First-principles data

tetragonal Ti4NbGe3 (No. 140) by r2SCAN => volume 16 Å³/atom
C4H5ClN2O4 (P21/c), at 1.5 GPa by rVV10 => volume 9 Å³/atom; vs measured: C4H5ClN2O4 (P21/c) at ambient pressure: volume = 10.63 Å³/atom (294 K, diffraction)
monoclinic Ca2In3GaTe8 (No. 6), +3.6% biaxial strain parallel to (010) by r2SCAN => volume 36 Å³/atom
cubic Rb2UBr6 (No. 225) by r2SCAN+U => volume 37 Å³/atom
monoclinic CoNi2Ag3Al6 (No. 6) by PBEsol => volume 14 Å³/atom
triclinic Ni3Mn2W(PO4)6 (No. 1) by r2SCAN+U => volume 12 Å³/atom
hexagonal Ru2B3 (No. 194) by r2SCAN => volume 9 Å³/atom; vs measured: volume = 9.36 Å³/atom (diffraction)
orthorhombic SnHgSeTe (No. 26) by r2SCAN+rVV10 => volume 28 Å³/atom
La4YN5 (I4) by r2SCAN => volume 18 Å³/atom
zinc telluride, uniaxial [111] strain of +1.6% by PET-MAD-S 1.6 (machine-learned potential) => volume 29 Å³/atom; vs measured: unstrained ZnTe (F-43m): volume = 28.08 Å³/atom (diffraction)
monoclinic Li3Mg2SbO6 (No. 12) by r2SCAN => volume 9 Å³/atom
monoclinic SrPd3As2 (No. 12) by r2SCAN => volume 19 Å³/atom